Formula & Space group & Case & measured & Method & Result \\
\hline
CdS$_2$Zn & R3m & - & - & DFT (PBEsol) & lowest optical phonon at the zone centre (negative if imaginary) 51.82 cm⁻¹ \\
full-Heusler GeLiPd$_2$ & - & -1% uniaxial strain along [001] & - & DFT (PBEsol) & lowest optical phonon at the zone centre (negative if imaginary) 126.3 cm⁻¹ \\
HfZr3N4 & P4/mmm & - & - & DFT (r2SCAN) & lowest optical phonon at the zone centre (negative if imaginary) 123.5 cm⁻¹ \\
zirconium monosulfide (ZrS) & P-6m2 & on the lattice of TiS & - & PET-OMAD-S (machine-learned potential) & lowest optical phonon at the zone centre (negative if imaginary) 448.4 cm⁻¹ \\
NaIn2 & P63/mmc & - & - & DFT (r2SCAN) & lowest optical phonon at the zone centre (negative if imaginary) 40.66 cm⁻¹ \\
hcp Mg & P63/mmc & - & - & PBE+D3 & lowest optical phonon at the zone centre (negative if imaginary) 125.5 cm⁻¹ \\
Ta3W3Al2 & R32 & - & - & EAM (force field) & lowest optical phonon at the zone centre (negative if imaginary) 85.01 cm⁻¹ \\
KPZn & P-6m2 & - & - & DFT (PBEsol) & lowest optical phonon at the zone centre (negative if imaginary) 103.3 cm⁻¹; mean lattice thermal conductivity at 300 K 5.597 W/(m K); lattice thermal conductivity across the c axis at 300 K 7.255 W/(m K); lattice thermal conductivity along the c axis at 300 K 2.281 W/(m K); mean lattice thermal conductivity at 300 K with a single isotope of each element 5.807 W/(m K) \\
sodium hydrogen fluoride (NaHF$_2$) & R-3m & at 4 GPa & - & DFT (LDA) & lowest optical phonon at the zone centre (negative if imaginary) 194.5 cm⁻¹ \\
AsCoZr & F-43m & - & - & DFT (r2SCAN) & lowest optical phonon at the zone centre (negative if imaginary) 217.8 cm⁻¹ \\
AsBInN & R3m & - & - & PET-OMat-S (machine-learned potential) & lowest optical phonon at the zone centre (negative if imaginary) 49.38 cm⁻¹ \\
half-Heusler NiSbSc & - & at 7.5 GPa & NiSbSc (F-43m) at ambient pressure: thermal conductivity 8.1 W/(m K) (295 K, measured total) & DFT (PBEsol) & lowest optical phonon at the zone centre (negative if imaginary) 226.3 cm⁻¹; mean lattice thermal conductivity at 300 K 22.09 W/(m K); mean lattice thermal conductivity at 300 K with a single isotope of each element 22.96 W/(m K) \\